tetragonal LiZnPSe₄ (I4̄) | r2SCAN+rVV10 | elastic stiffness constant C11: 47.2 GPa | elastic stiffness constant C12: 14.5 GPa | elastic stiffness constant C13: 26.0 GPa | elastic stiffness constant C33: 39.4 GPa | elastic stiffness constant C44: 21.4 GPa | elastic stiffness constant C66: 12.1 GPa
orthorhombic Hf₂VFeAl₂ (Amm2) | r2SCAN meta-GGA | formation energy from the elements: -0.34 eV/atom
(100)-oriented tetragonal Pt₂AuAl surface (P4/mmm), terminated by a half-occupied layer of Pt, with AuAl beneath | r2SCAN meta-GGA | surface energy γ: 1.67 J/m^2
tetragonal AgInSiS₄ (I4̄), at a temperature of 300 K | r2SCAN meta-GGA | a-axis κph within one 100 nm crystallite: 1.1 W m⁻¹ K⁻¹ | phonon thermal conductivity in the b direction inside one 100 nm grain: 1.1 W m⁻¹ K⁻¹ | lattice thermal conductivity along the c axis within a single 100 nm grain: 1.1 W m⁻¹ K⁻¹
cubic Li₁₅Si₄ (I4̄3d) | r2SCAN meta-GGA | rigidity modulus: 21.4 GPa | Young's modulus: 51.9 GPa | Poisson's ratio ν: 0.21 | calculated density: 1.20 g/cm³ | bulk modulus of elasticity: 30.3 GPa | universal anisotropy factor AU: 0.78; vs experiment: density 1.179 g/cm³, bulk modulus 28.4 GPa (powder, 295 K, synchrotron XRD in a diamond anvil cell); Li3.75Si (alloy): Young's modulus 12 GPa (lithiated from crystalline Si)
orthorhombic Ag₂PuCl₆ (Pnnm) | r2SCAN+U | first-neighbor distance r(Pu–Cl): 2.63 Å | first-neighbor distance r(Ag–Cl): 2.70 Å
rhombohedral NaAgSc₂Se₄ (R3̄m) | r2SCAN meta-GGA | calculated density: 4.95 g/cm³ | formation energy ΔEcp relative to the most competing phases: 18 meV atom⁻¹ | E_coh per atom: 4.31 eV/atom
Ba8FeNb7O28 (Cm) | HSE06 hybrid DFT | theoretical VBM–CBM gap: 2.92 eV
2H-SnS₂, Nb_Sn center | HSE06 hybrid DFT | E_ZPL (hole capture, initial charge 0): 1.28 eV | relaxation energy E_rel (hole capture, initial charge 0): 0.37 eV | mean phonon energy ħω for hole capture at q = 0: 26 meV | lower bound on the Huang–Rhys factor S for hole capture in charge state 0: 14.2 | classical NMP hole-capture barrier (initial charge state 0): 0.57 eV | emission peak energy for radiative hole capture in charge state 0: 0.92 eV
alpha-GeTe | r2SCAN with spin–orbit coupling (remark: The undoped crystal's own electrons and holes change the coefficient by 10 μV/K or more up to 10¹⁸ per cm³ at 600 K and up to 10¹⁹ at 900 K, and the second set's often at heavier doping and lower temperature too. Those values hang on the gap, and on giving electrons and holes the same relaxation time. r2SCAN usually makes a gap too narrow. HSE06 gives these bands a gap of 0.61 eV) | intrinsic carrier concentration ni at T = 300 K: 3.3e+15 cm⁻³ | intrinsic carrier concentration ni at T = 600 K: 7e+17 cm⁻³ | intrinsic carrier concentration ni at T = 900 K: 6.4e+18 cm⁻³
trigonal TiTaCSe₂ (P3m1) | BEEF-vdW | electronic density of states near the Fermi level (within about 0.2 eV): 0.408 states/eV per atom | VRH shear modulus G: 25.76 GPa | Young's modulus (Voigt–Reuss–Hill average): 63.17 GPa | elastic modulus C11: 208.0 GPa | elastic modulus C12: 51.50 GPa | elastic modulus C13: 1.88 GPa
monoclinic ordered Cu₃PSe₂.₅S₁.₅ (Pm) | r2SCAN meta-GGA | calculated density: 5.08 g/cm³ | formation energy ΔEcp relative to the most competing phases: 1 meV atom⁻¹